Compound  Symmetry  Case  experimental value  Theory  Volume [Å³ per atom]
GaIr₆Hf  No. 225  -  -  r2SCAN meta-GGA  15
marcasite FeS2  Pnnm  at 10 GPa  FeS2 (Pnnm) at ambient pressure: volume = 13.61 Å³/atom (diffraction)  GGA-PBEsol  12
NiAs-type SnPt  -  -  volume = 19.91 Å³/atom (diffraction)  LAK  21
I₂O₅  No. 7  -  -  r²SCAN+D4  16
Al₂CuIr  No. 123  -  -  GGA-PBEsol  13
ZnBe₂Rh  No. 225  -  -  r2SCAN meta-GGA  11
BePt₂La  No. 180  -  -  r2SCAN meta-GGA  19
HT-CoLiO₂  -  -  volume = 8.04 Å³/atom (298 K, diffraction)  RPBE  8
ReTe₂  No. 2  -  -  r²SCAN+rVV10  26
TlPd₃  No. 221  -  TlPd3 (I4/mmm): volume = 16.11 Å³/atom (diffraction)  r2SCAN meta-GGA  17
GaRh₃La₂  No. 166  -  -  r2SCAN meta-GGA  19
V₂AlCoO₈  No. 8  spin polarisation off  -  r2SCAN meta-GGA  11
HfSiC2  P-4m2  -  -  r2SCAN meta-GGA  13
LaRbO₂  No. 166  -  volume = 19.82 Å³/atom (diffraction)  DFT-LDA  19
3C-SiC  No. 216  uniaxial strain ∥ [110]: -1%  unstrained SiC (F-43m): volume = 10.35 Å³/atom (diffraction)  PET-MAD-S 1.6 (machine-learned potential)  10
LiSrSb  F-43m  -  LiSrSb (Pnma): volume = 27.29 Å³/atom (diffraction)  DFT-LDA  31
vacancy-ordered double perovskite Rb2PtCl6  Fm-3m  -  volume = 26.81 Å³/atom (diffraction)  PET-OMat-S (machine-learned potential)  30
InLiS₂  No. 6  -  InLiS2 (Pna21): volume = 22.43 Å³/atom (diffraction)  r2SCAN meta-GGA  23
Li₆SeS₂  No. 71  -  -  GGA-PBE  16
Fe3CoN  Pm-3m  -  -  r2SCAN meta-GGA  11
Mg₂CaAs₂  No. 164  -  volume = 23.26 Å³/atom (diffraction)  PET-MAD-S 1.6 (machine-learned potential)  23
TiCl₂  No. 225  -  -  GGA-PBEsol  19
Rh₂KP₂  No. 139  -  volume = 19.59 Å³/atom (diffraction)  r²SCAN+rVV10  20
DyLiS₂  No. 164  -  -  r²SCAN+rVV10  20
BaGaGeH  P3m1  -  -  GGA-PBEsol  20
AlPtTh  No. 189  -  -  r2SCAN meta-GGA  21
hexagonal WC  P-6m2  at 5 GPa  WC (P-6m2) at ambient pressure: volume = 10.38 Å³/atom (300 K, diffraction)  PET-OMat-S (machine-learned potential)  10
CuAu-ordered In₀.₅Ga₀.₅P  No. 115  -  -  PET-OMAD-S (machine-learned potential)  23
LaPd5  P6/mmm  -  volume = 17.97 Å³/atom (diffraction)  r2SCAN meta-GGA  18
BeCs₂GeSe₄  No. 70  -  -  r²SCAN+rVV10  32
CaMgPb2  P4/mmm  -  -  GGA-PBEsol  27
GaBAsSb  No. 160  +0.8% (0001) biaxial strain  -  MACE-MPA-0 (machine-learned potential)  21